{"compound": "orthorhombic BaZnTe2O7", "space_group": "Ama2", "system": "ε_biax = -3% in the (001) plane", "method": "HSE06", "cell volume per atom [Å³/atom]": 13.6, "experiment": "unstrained BaZnTe2O7 (Ama2): volume = 14.12 Å³/atom (296 K, diffraction)"}
{"compound": "crystalline Ru3Cu gate on a-HfSiO4, with 7 O/nm² at the interface", "method": "r2SCAN", "remark": "a learned potential made the glass; this method failed its lab check", "effective metal work function [eV]": 5.935}
{"compound": "orthorhombic V4P2N", "space_group": "Pbam", "method": "r2SCAN", "rigidity modulus [GPa]": 120, "Young modulus [GPa]": 301, "Poisson's ratio σ": 0.25, "crystallographic density Dx [g/cc]": 5.63, "bulk modulus [GPa]": 192, "universal anisotropy": 0.69}
{"compound": "trigonal Hf3NbC2As2", "space_group": "P3m1", "method": "r2SCAN", "Im ε_inter at ħω = 0.5 eV": 45, "Im ε_inter at ħω = 0.75 eV": 21, "Im ε_inter at ħω = 1 eV": 23, "Im ε_inter at ħω = 1.25 eV": 23, "Im ε_inter at ħω = 1.5 eV": 22, "Im ε_inter at ħω = 2 eV": 17}
{"compound": "CuMnBiSe3", "space_group": "P21/m", "system": "(010) surface, 7.9 Å film", "method": "HISS", "remark": "not the ground state", "CBM depth below vacuum [eV]": 4.00}
{"compound": "cubic CrFeSi", "space_group": "F-43m", "system": "(110) surface, d_slab = 13.1 Å", "method": "PBEsol", "surface formation energy [J m⁻²]": 3.03}
{"compound": "monoclinic Rb3K2IO6", "space_group": "C2/m", "method": "r2SCAN", "me* [m0]": 0.49}
{"compound": "tetragonal MgZn3S4", "space_group": "I-42m", "system": "(110) surface, top layer MgZnS2, then Zn2S2, from the bulk band edges", "method": "r2SCAN", "CBM depth below vacuum [eV]": 3.25}
{"compound": "orthorhombic Ti4FeRu3", "space_group": "Pmmm", "method": "r2SCAN", "rigidity modulus [GPa]": 112, "Young modulus [GPa]": 285, "Poisson's ratio σ": 0.27, "crystallographic density Dx [g/cc]": 8.11, "bulk modulus [GPa]": 209, "universal anisotropy": 0.39}
{"compound": "orthorhombic Y6Ag5Sn", "space_group": "Immm", "method": "r2SCAN", "C11 [GPa]": 115, "C12 [GPa]": 56.8, "C13 [GPa]": 43.3, "C22 [GPa]": 102, "C23 [GPa]": 55.4, "C33 [GPa]": 109}
{"compound": "BiGaO3", "space_group": "Pcca", "system": "O 1s core level, reference: IrO2, in space group 136", "method": "r2SCAN", "binding energy with respect to the top of the valence band [eV]": 528.60, "ΔBE [eV]": -1.40, "initial-state core-level shift [eV]": -2.67, "final-state relaxation component of ΔBE [eV]": 1.27}
{"compound": "orthorhombic Ba3Sn2Ge2", "space_group": "Immm", "method": "r2SCAN", "Fermi-level DOS projected onto Ba 5d orbitals (per eV per Ba atom)": 0.58, "Fermi-level DOS projected onto Sn 5s orbitals (per eV per Sn atom)": 0.036, "Fermi-level DOS projected onto Sn 5p orbitals (per eV per Sn atom)": 0.41, "Fermi-level DOS projected onto Ge 4s orbitals (per eV per Ge atom)": 0.12, "Fermi-level DOS projected onto Ge 4p orbitals (per eV per Ge atom)": 0.48}
{"compound": "K6Cu2IBr3", "space_group": "C2", "system": "on the lattice of K6Au2IBr3", "method": "PET-MAD-S 1.6 (machine-learned potential)", "remark": "without LO-TO splitting", "maximum zone-center phonon frequency (no LO-TO splitting) [cm⁻¹]": 135}
{"compound": "cubic Zr7C2N6", "space_group": "P4332", "method": "PBEsol", "crystallographic density Dx [g/cc]": 6.52, "formation energy ΔEcp relative to the most competing phases [meV/atom]": 154, "density of states at the Fermi level [per eV per atom]": 0.20}
{"compound": "BaCa2CoF8", "space_group": "P2/m", "method": "r2SCAN+U", "C11 [GPa]": 94.2, "C12 [GPa]": 58.0, "C13 [GPa]": 55.3, "C22 [GPa]": 132, "C23 [GPa]": 55.3, "C33 [GPa]": 154}
{"compound": "triclinic Sn3Bi8", "space_group": "P-1", "method": "r2SCAN+rVV10", "maximum ρλ over the transport axes [×10⁻¹⁶ Ω m²]": 16.5}